Computed values

With PBEsol, we obtain for V2MoP [P42/mmc] a full-QHA αV/3 at 300 K (PBEsol) of 7.5 ppm/K and a PBEsol percentage of the other modes' thermal expansion cancelled at 300 K by phonons that stiffen on expansion of 0.0 %.
With PBEsol, we obtain for an isolated sheet of MoS2 (molybdenum(IV) sulfide) (+1.6% uniaxial strain in its plane, at right angles to a shortest lattice vector, other dimensions held) an avg. NN distance rNN of 2.393 Å, a vertical distance between the top and bottom atoms of 3.100 Å, a shortest Mo nearest-neighbour distance of 2.393 Å and a maximum first-shell bond length around molybdenum of 2.404 Å.
Calculations on TiAgRu2 [I-4m2] with PET-OMat-S (machine-learned potential) (remark: without LO-TO splitting) yield a highest optical phonon frequency at Γ of 213 cm⁻¹.
With SCAN, we obtain for CsHgBr3 [Pm-3m] a calculated band-gap energy of 0.00 eV. Experimentally, CsHgBr3 (trigonal noncentrosymmetric, P32) has a band gap of 3.0 eV (powder, UV-vis diffuse reflectance).
With PET-MAD-S 1.6 (machine-learned potential), we obtain for ordered Mg0.25Zn0.75S [No. 121] an enthalpy of formation of -1.18 eV per atom.
With PBE, we obtain for LiSr2Fe2N3 [No. 15] a crystallographic density Dx of 4.60 g/cm^3, an E_hull (compound itself excluded from the hull) of -58 meV per atom and a cohesion energy of 4.39 eV per atom.
Calculations on VW3Si8 [Immm] with SevenNet-0 (machine-learned potential) yield a min. optical phonon freq. at Γ (imag. as negative) of 87.75 cm⁻¹.
Calculations on an isolated sheet of BVCGe [No. 160] (4 layers) with PBE+D3(BJ) yield a cleavage energy Ecl of 0.70 J/m².
Calculations on MnTlAs [No. 129] with HSE06 yield a calculated band-gap energy of 0.07 eV.
Calculations on Ag2HgBr4 (silver tetrabromomercurate(II)) [No. 82] with DD-r²SCANH with spin-orbit coupling yield a DD-r²SCANH direct–fundamental gap difference Eg,dir − Eg of 0.00 eV.
With r²SCAN+D4, we obtain for C5H2NBrCl4 [No. 1] (no spin) a crystallographic density Dx of 2.07 g/cm^3.
With DD-r²SCANH with spin-orbit coupling, we obtain for CsAuO2 [No. 122] a calculated band-gap energy of 5.11 eV.
With a learned potential, at 300 K with vibrations, on a structure that the potential relaxed and DFT didn't, we obtain for Co3MnO4 [No. 65] a V(300 K) from an ML potential including phonons of 9.95 Å^3/atom.
With HSE06, we obtain for RhTeCl [P63mc] an electronic band gap at the HSE06 level of 1.60 eV. In experiments on RhTeCl (Cm), the band gap is 0.7 eV (295 K, transmission EELS onset).
Calculations on Zr9Be8Si4Te3 [No. 8] with r²SCAN yield a bulk modulus B0 of 124 GPa.
Calculations on AgCuSn2 [No. 25] (on the lattice of AgCuAl2) with PBE (remark: doubtful) yield a mean magnitude of the group velocity on the Fermi surface of 10.47 10⁵ m/s.
Calculations on α-Zr2N2S with r²SCAN yield an enthalpy of formation of -2.02 eV per atom.
Calculations on CdInAlO4 [No. 160] with PBEsol yield an elastic Debye temperature θD of 368.4 K.
Calculations on ordered Mg0.75Zn0.25O [No. 221] with rigid-ion Morse (force field) yield a mixing energy relative to MgO and ZnO in the Fm-3m structure of 2.529 meV per atom.
Calculations on LiHfSe2 [P-3m1] with r²SCAN+rVV10, for the best-conducting or the mean polarisation yield a photon energy at which the interband ε2 reaches 1 for the best-conducting or the mean polarization of 0.73 eV and an energy of the lowest-lying plasmon mode for the most conducting or the mean polarization of 1.75 eV.
Calculations on TaPdPt2 [No. 11] with PBEsol yield a full-QHA αV/3 at 300 K (PBEsol) of 8.1 ppm/K, a PBEsol percentage of the other modes' thermal expansion cancelled at 300 K by phonons that stiffen on expansion of 0.0 % and a mean linear CTE mismatch vs 8 × 10⁻⁶/K (300–1000 K, PBEsol) of 0.1 ppm/K.
Calculations on Pd6CdAl [No. 123] with r²SCAN yield a net magnetic moment μ of 0.00 μB per atom.
With r²SCAN, we obtain for NiSiSe [No. 29] a clamped-ion dielectric permittivity ε(∞) of 23.85.
With PBE, we obtain for La5YO9 [No. 156] an a of 3.906 Å and a unit-cell edge length c of 18.41 Å.
Calculations on MoSe2 grown in a hydrogen ambient (10^−3.5 bar, 1100 °C, anion share 0.7) with Nb at a doping level of 10^20.7 cm⁻³ and given a post-growth anneal at 425 °C with VASP (PBEsol) yield a log10 p (cm^-3) of 20.70, an acceptor transition level relative to the VBM of 0.0840 eV, a log10 of the solubility limit in cm⁻³ of 21.17 and a chemical potential excess over saturation of -0.343 eV.
With r²SCAN, we obtain for Cu3Au-type Pt3Sn a crystallographic density Dx of 17.92 g/cm^3, an E_hull (compound itself excluded from the hull) of -48 meV per atom, a cohesion energy of 5.47 eV per atom and an electronic DOS g(EF) of 0.30 per eV per atom.
Calculations on HgZn2F6 [No. 162] with HSE06 yield a calculated smallest valence-to-conduction band separation at the same k-point of 4.32 eV.
Calculations on Ba2FeWO6 [No. 187] with r²SCAN+U yield a crystallographic density Dx of 7.27 g/cm^3 and an E_hull (compound itself excluded from the hull) of 146 meV per atom.
Calculations on a sheet of TaS2 [R-3m] (1 layer) with PBE+D3(BJ) yield a cleavage energy Ecl of 0.53 J/m².
With PBEsol on HSE06 bands+SOC, we obtain for ZnTe [F-43m] an electron mobility averaged over all directions at 300 K of 1421 cm² V⁻¹ s⁻¹, a mean mobility of electrons parallel to the strained plane at T = 300 K of 1421 cm² V⁻¹ s⁻¹, an electron mobility μe normal to the strain plane at 300 K of 1421 cm² V⁻¹ s⁻¹, a one-third of the trace of the hole mobility tensor at 300 K of 167.1 cm² V⁻¹ s⁻¹, an in-plane averaged hole mobility μh (strained plane, T = 300 K) of 167.1 cm² V⁻¹ s⁻¹ and a hole mobility perpendicular to the strained plane at 300 K of 167.1 cm² V⁻¹ s⁻¹. In the lab, it shows an electron mobility of 340 cm²/(V s) (zincblende, 300 K, intrinsic) and a hole mobility of 100 cm²/(V s) (298 K).
With PBEsol, we obtain for Al4AsP3 [P-43m] an extraordinary minus ordinary refractive index of 0.000.
With HSE06, we obtain for SiCH2Br2 [C2/m] a calculated smallest valence-to-conduction band separation at the same k-point of 4.84 eV.